r²SCAN run on barium magnesium iridium oxide (Ba4MgIr3O12) in R-3m, rhombohedral finished: antiferromagnetic ordering temperature = 31 K, mean-field estimate of the ordering temperature = 142 K, total magnon bandwidth W_mag = 27 meV
r²SCAN run on gadolinium oxide (Gd2O3) in R-3c, rhombohedral finished: antiferromagnetic ordering temperature = 10 K, mean-field estimate of the ordering temperature = 16 K, Curie-Weiss temperature θ_CW = -24 K, total magnon bandwidth W_mag = 1.2 meV, maximum magnon velocity = 0.39 km/s, smallest spin wave velocity = 0.33 km/s; vs expt.: Gd2O3 (Ia-3): Curie-Weiss temperature = -18 K; Gd2O3 (cubic anti-bixbyite, Ia-3): Néel temperature = 1.6 K
r2SCAN+U run on tantalum vanadium oxide (TaV2O6) in P1, triclinic finished: antiferromagnetic ordering temperature = 41 K, mean-field estimate of the ordering temperature = 97 K, Curie-Weiss temperature θ_CW = 23 K, total magnon bandwidth W_mag = 55 meV, maximum magnon velocity = 2.6 km/s, smallest spin wave velocity = 0.72 km/s
r2SCAN+U run on strontium manganese oxide (Sr4Mn3O10) in Cmce, orthorhombic finished: antiferromagnetic ordering temperature = 26 K, mean-field estimate of the ordering temperature = 98 K, Curie-Weiss temperature θ_CW = -124 K
r²SCAN run on V2NiPd intermetallic in P4/mmm, tetragonal (remark: With all its spins parallel, the crystal lies 33 meV per spin above this order in r2SCAN, which is far less than in the model. So its spins don't follow the model, and none of these values can be relied on) finished: antiferromagnetic ordering temperature = 240 K, mean-field estimate of the ordering temperature = 347 K, Curie-Weiss temperature θ_CW = -199 K, total magnon bandwidth W_mag = 135 meV, maximum magnon velocity = 27 km/s, smallest spin wave velocity = 22 km/s
r2SCAN+U+rVV10 run on rubidium vanadium chloride (Rb2VCl4) in I4/mmm, tetragonal finished: antiferromagnetic ordering temperature = 57 K, mean-field estimate of the ordering temperature = 140 K, Curie-Weiss temperature θ_CW = -146 K, total magnon bandwidth W_mag = 24 meV, maximum magnon velocity = 13 km/s
r²SCAN run on ZrFeAl4 intermetallic in Pmma, orthorhombic (remark: The state that began with all its spins parallel has lost its moments, and lies 16 meV per spin above this order in r2SCAN, which is far less than parallel spins do in the model. So its spins don't follow the model, and none of these values can be relied on) finished: antiferromagnetic ordering temperature = 284 K, mean-field estimate of the ordering temperature = 345 K, Curie-Weiss temperature θ_CW = -312 K, total magnon bandwidth W_mag = 381 meV, maximum magnon velocity = 170 km/s, smallest spin wave velocity = 110 km/s
r²SCAN run on ZnV2O4 in I41/a finished: antiferromagnetic ordering temperature = 65 K, mean-field estimate of the ordering temperature = 199 K, Curie-Weiss temperature θ_CW = -44 K, maximum magnon velocity = 16 km/s, smallest spin wave velocity = 11 km/s; vs expt.: ZnV2O4 (spinel, Fd-3m): Néel temperature = 40 K, Curie-Weiss temperature = -850 K (approximate, Curie-Weiss fit)
r2SCAN+U+rVV10 run on manganese indium fluoride (MnInF3) in P-1, triclinic finished: antiferromagnetic ordering temperature = 17 K, mean-field estimate of the ordering temperature = 33 K, Curie-Weiss temperature θ_CW = -17 K, total magnon bandwidth W_mag = 4.2 meV, maximum magnon velocity = 1.6 km/s, smallest spin wave velocity = 0.34 km/s
r2SCAN+U+rVV10 run on potassium calcium iron bromide (KCaFeBr5) in C2/c, monoclinic finished: antiferromagnetic ordering temperature = 1.4 K, mean-field estimate of the ordering temperature = 2.2 K, Curie-Weiss temperature θ_CW = -2.4 K, total magnon bandwidth W_mag = 0.33 meV, maximum magnon velocity = 0.22 km/s, smallest spin wave velocity = 0.05 km/s
r²SCAN run on NiRuSbO6 in P-31c finished: antiferromagnetic ordering temperature = 40 K, mean-field estimate of the ordering temperature = 117 K, Curie-Weiss temperature θ_CW = -330 K
r2SCAN+U+rVV10 run on thallium vanadium bromide (Tl2VBr5) in Cmcm, orthorhombic finished: antiferromagnetic ordering temperature = 5.5 K, mean-field estimate of the ordering temperature = 7.7 K, Curie-Weiss temperature θ_CW = -0.81 K, total magnon bandwidth W_mag = 2.7 meV
r2SCAN+U run on MgCo2(PO4)2F2 in P-1, triclinic finished: antiferromagnetic ordering temperature = 85 K, mean-field estimate of the ordering temperature = 119 K, Curie-Weiss temperature θ_CW = -121 K, total magnon bandwidth W_mag = 17 meV, maximum magnon velocity = 8.2 km/s, smallest spin wave velocity = 4.4 km/s
r²SCAN run on Cr2Al3 in P4132 (remark: With all its spins parallel, the crystal lies 270 meV per spin above this order in r2SCAN, which is far less than in the model. So its spins don't follow the model, and none of these values can be relied on) finished: antiferromagnetic ordering temperature = 1420 K, mean-field estimate of the ordering temperature = 2770 K, Curie-Weiss temperature θ_CW = -2360 K, total magnon bandwidth W_mag = 595 meV, maximum magnon velocity = 110 km/s
r2SCAN+U run on NaNiFeF6 in P-31c finished: antiferromagnetic ordering temperature = 3.9 K, mean-field estimate of the ordering temperature = 6.7 K, Curie-Weiss temperature θ_CW = 3.6 K, total magnon bandwidth W_mag = 2.3 meV, maximum magnon velocity = 0.10 km/s, smallest spin wave velocity = 0.07 km/s
r2SCAN+U run on CoSb2O4 in P42/m finished: antiferromagnetic ordering temperature = 32 K, mean-field estimate of the ordering temperature = 53 K, Curie-Weiss temperature θ_CW = 16 K, total magnon bandwidth W_mag = 16 meV, maximum magnon velocity = 2.1 km/s; vs expt.: CoSb2O4 (P42/mbc): Néel temperature = 79 K
r2SCAN+U run on nickel palladium fluoride (Ni2PdF6) in P42/mnm, tetragonal finished: antiferromagnetic ordering temperature = 85 K, mean-field estimate of the ordering temperature = 119 K, Curie-Weiss temperature θ_CW = -147 K, total magnon bandwidth W_mag = 36 meV, maximum magnon velocity = 11 km/s, smallest spin wave velocity = 6.3 km/s
r²SCAN run on RbLi6OsO6 in R-3m finished: antiferromagnetic ordering temperature = 31 K, mean-field estimate of the ordering temperature = 42 K, Curie-Weiss temperature θ_CW = -37 K, total magnon bandwidth W_mag = 7.6 meV, maximum magnon velocity = 3.5 km/s
r2SCAN+U run on iron scandium fluoride (FeScF6) in R-3, rhombohedral finished: antiferromagnetic ordering temperature = 5.7 K, mean-field estimate of the ordering temperature = 7.1 K, Curie-Weiss temperature θ_CW = -9.0 K, total magnon bandwidth W_mag = 0.84 meV, maximum magnon velocity = 0.58 km/s
r²SCAN run on magnesium aluminum molybdenum sulfide (Mg2Al3MoS8) in R-3m, rhombohedral finished: antiferromagnetic ordering temperature = 39 K, mean-field estimate of the ordering temperature = 65 K, Curie-Weiss temperature θ_CW = -105 K, total magnon bandwidth W_mag = 15 meV, maximum magnon velocity = 13 km/s, smallest spin wave velocity = 3.5 km/s
r²SCAN run on Zn2FeSbO6 in P21/m, monoclinic finished: antiferromagnetic ordering temperature = 149 K, mean-field estimate of the ordering temperature = 316 K, Curie-Weiss temperature θ_CW = -292 K, total magnon bandwidth W_mag = 35 meV, maximum magnon velocity = 19 km/s, smallest spin wave velocity = 5.8 km/s
r2SCAN+rVV10 run on sodium thallium osmium bromide (Na2TlOsBr8) in P2/m, monoclinic finished: antiferromagnetic ordering temperature = 25 K, mean-field estimate of the ordering temperature = 36 K, Curie-Weiss temperature θ_CW = -36 K, total magnon bandwidth W_mag = 18 meV, maximum magnon velocity = 13 km/s, smallest spin wave velocity = 9.5 km/s
r²SCAN run on SrFeAgP in P4/nmm finished: antiferromagnetic ordering temperature = 334 K, mean-field estimate of the ordering temperature = 617 K, Curie-Weiss temperature θ_CW = -966 K, total magnon bandwidth W_mag = 375 meV, maximum magnon velocity = 110 km/s
r2SCAN+U run on SrCoO3 in C2/c finished: antiferromagnetic ordering temperature = 12 K, mean-field estimate of the ordering temperature = 15 K, Curie-Weiss temperature θ_CW = -9.7 K, total magnon bandwidth W_mag = 9.3 meV, maximum magnon velocity = 3.1 km/s, smallest spin wave velocity = 2.4 km/s